Computed values

## AlB2-type titanium diboride in P6/mmm, no. 191, aluminum substituting for titanium, 1 in every 8 substituted
DFT-HSE06 results
density of electronic states g(E) within roughly 0.4 eV on either side of the Fermi level: 0.101 states/eV per atom

## SrPtIrO6 in P312, at 600 K
DFT-r2SCAN results
κ_lat: 4.0 W m-1 K-1
lattice thermal conductivity without isotope scattering: 4.0 W m-1 K-1
lattice contribution to the thermal conductivity with 100 nm grains: 3.2 W m-1 K-1
phononic thermal diffusivity: 1.5 mm²/s
isochoric heat capacity per unit volume: 2.71 MJ/(m³ K)
mode-heat-capacity-weighted average anharmonic linewidth as a percentage of frequency: 2.1

## titanium monoarsenide in P6_3/mmc, no. 194
DFT-r2SCAN results
atomic volume: 17.3 A^3/atom

## trisodium hexafluorochromate(10-1) surface in P2_1/c, no. 14
r²SCAN+U results
surface energy per unit area: 0.56 J m-2

## Ca2Au3Ga4Ge in P-4m2, no. 115
DFT-r2SCAN results
CIELAB lightness L*: 82
a*: 0.00
colour coordinate b*: 7
metric chroma C*ab: 7

## HfTaRe(101) surface in Imma, no. 74
DFT-r2SCAN results
surface energy per unit area: 3.17 J m-2

## La3ON2 in Immm
DFT-r2SCAN results
bulk modulus B0: 132 GPa

## SrCuScSe3 in Pnma, no. 62
DFT-r2SCAN results
shortest Cu–Se distance: 2.46 Å
shortest Sc–Se distance: 2.67 Å
shortest Sr–Se distance: 3.08 Å

## Na2ZnGe2Se6 in I4/mcm, at 300 K
r²SCAN+rVV10 results
third-order anharmonic force in classically sampled thermal configurations as a percent of the harmonic force: 19
percent of heat-carrying phonon scattering due to four-phonon processes: 28
coherence contribution to lattice thermal conductivity in percent: 19

## MgAs3P in Pc, no. 7
TPSS results
formation enthalpy: -0.26 eV atom⁻¹

## TmZn in Pm-3m
DFT-r2SCAN results
partial DOS of Tm 5d states at EF per eV and Tm atom: 1.14
partial DOS of Zn 3d states at EF per eV and Zn atom: 0.021

## Zr2Cu4Zn5 in Fmmm, no. 69
DFT-r2SCAN results
unscreened free-carrier plasma energy ħω_p: 3.10 eV
minimum unscreened plasma energy over polarizations: 2.30 eV
lowest plasmon energy: 13.22 eV
LSPR quality factor −ε′/ε″ (λ = 633 nm): 0.31
solar absorptance of an opaque sample: 38 %
daylight transmittance of a 10 nm film: 22 %

## gallium sesquiselenide in I4_1md, no. 109
r²SCAN+rVV10 shifted to the HSE06 gap results
refractive index for 589 nm light polarised normal to the c axis: 2.57
nc(589 nm): 2.55
experiment: Ga2Se3 (F-43m): refractive index = 2.7 (Wemple-DiDomenico fit to the index from reflectance below the gap)

## Nd2Zn6Ge3 in P-62m, holes
r²SCAN + SOC results
remark: The undoped crystal's own electrons and holes change the coefficient by 10 μV/K or more up to 10²⁰ per cm³ at 300 K, up to 10²¹ at 600 K and up to 10²¹ at 900 K, and the second set's often at heavier doping and lower temperature too. Those values, of which some even have their sign reversed, hang on the overlap, and on giving electrons and holes the same relaxation time. r2SCAN can close a real gap
Seebeck coefficient α for a doping density of 1e+18/cm³ at 300 K: -17 μV K⁻¹
Seebeck coefficient α for a doping density of 1e+19/cm³ at 300 K: -17 μV K⁻¹
Seebeck coefficient α for a doping density of 1e+20/cm³ at 300 K: -15 μV K⁻¹
Seebeck coefficient α for a doping density of 1e+21/cm³ at 300 K: 24 μV K⁻¹

## φ-AgIn2, uniaxial strain ε = -1.5% along [001]
r²SCAN+SOC results
density of electronic states g(E) within roughly 0.2 eV on either side of the Fermi level: 0.387 states/eV per atom

## FrAmBr6 in R-3m, no. 166
r²SCAN+rVV10 results
principal component of the electric field gradient at the francium site: -2.71 ×10²¹ V/m²
ηQ(Fr): 0.05
principal component of the electric field gradient at the bromine site: 23.4 ×10²¹ V/m²
ηQ(Br): 0.12
magnitude of the Br quadrupole coupling constant: 175 MHz
Br NQR frequency ν_NQR (highest line): 87.5 MHz

## Sr2Cu4BiSb3 in P-4m2, no. 115
DFT-r2SCAN results
crystal density: 7.25 g/cm³

## ScAu2 in I4/mmm, no. 139
DFT-r2SCAN results
Eliashberg coupling constant λ: 0.18
share of the total EPC constant due to the three lowest-frequency phonon branches: 44 %
critical temperature for superconductivity: 0.00 K
superconducting Tc from anisotropic theory: 0.00 K
electronic heat capacity coefficient renormalised by electron-phonon coupling: 2.8 mJ/(K² mol of formula units)
density of states at the Fermi level for both spins: 0.33 per eV per atom

## Ta4GaGeC2 in P-6m2, no. 187
DFT-r2SCAN results
bulk modulus B0: 215 GPa

## TaPdAu in Imm2, no. 44
DFT-r2SCAN results
Bader partial charge averaged over Ta sites: 1.37 e
Bader partial charge averaged over Pd sites: -0.56 e
Bader partial charge averaged over Au sites: -0.81 e

## Cs2Pu3RuO12 in P-1
r²SCAN+U results
magnetic moment: 0.56 μB/atom

## Ir5CuZn6 in Cmmm, no. 65
DFT-r2SCAN results
calculated band gap with SOC: 0.00 eV

## Sc3Co2Sn4 in C2/m, no. 12
DFT-r2SCAN results
C44: 40.4 GPa
C55: 28.3 GPa
C66: 60.3 GPa
C15: -4.9 GPa
C25: 10.8 GPa
C35: -17.6 GPa

## C22H32CuF2N4O6 in P-1, no. 2
r²SCAN+rVV10 shifted to the HSE06 gap results
photon energy hν at the 1 per micron onset of direct absorption: 5.55 eV
calculated offset of the absorption onset above the band gap: 1.61 eV
photon energy hν at the 10 per micron onset of direct absorption: 6.47 eV
direct absorption coefficient at 589 nm: 0.00 per μm
ideal solar cell efficiency η (thickness L = 0.5 μm, direct absorption): 0.0 %

## TaCoPd in Cmcm, no. 63
DFT-r2SCAN results
magnetic moment: 0.00 μB/atom

## BaCa6O(PO4)4 in R-3m, no. 166, conduction electrons
HSE06 + SOC results
Seebeck coefficient α for a doping density of 1e+18/cm³ at 900 K: -566 μV K⁻¹
Seebeck coefficient α for a doping density of 1e+19/cm³ at 900 K: -369 μV K⁻¹
Seebeck coefficient α for a doping density of 1e+20/cm³ at 900 K: -182 μV K⁻¹
Seebeck coefficient α for a doping density of 1e+21/cm³ at 900 K: -43 μV K⁻¹

## Te2Se(11-20) surface in P6_3mc, no. 186, Te2Se-terminated, with Te2Se beneath, from the bulk band edges
r²SCAN+rVV10 results
E_vac − E_VBM: 5.25 eV

## PbFCl-type LaSeF in P4/nmm
DFT-r2SCAN results
Bader partial charge averaged over La sites: 2.05 e
Bader partial charge averaged over Se sites: -1.21 e
Bader partial charge averaged over F sites: -0.84 e

## CaNiMnGe2 in I-4m2, no. 119
DFT-PBEsol results
elastic stiffness c13: 68.99 GPa
elastic stiffness c33: 157.7 GPa
elastic stiffness c44: 56.75 GPa
maximum local spin moment: 2.397 μB
Poisson's ratio (Voigt–Reuss–Hill average): 0.268
longitudinal wave speed cL in a polycrystal: 4.866 km s⁻¹

## KMn3FeO8 in Cm
r²SCAN+U results
principal component of the electric field gradient at the potassium site: 3.35 ×10²¹ V/m²
ηQ(K): 0.31
magnitude of the K quadrupole coupling constant: 4.89 MHz
K NQR frequency ν_NQR (highest line): 2.49 MHz
principal component of the electric field gradient at the iron site: 2.47 ×10²¹ V/m²
ηQ(Fe): 0.07

## Cs4SnO4 in P2_1/c, no. 14
DFT-r2SCAN results
formation enthalpy: -1.62 eV atom⁻¹

## CsBaYCl6 in P-31c, no. 163
r²SCAN+rVV10 results
formation enthalpy: -2.69 eV atom⁻¹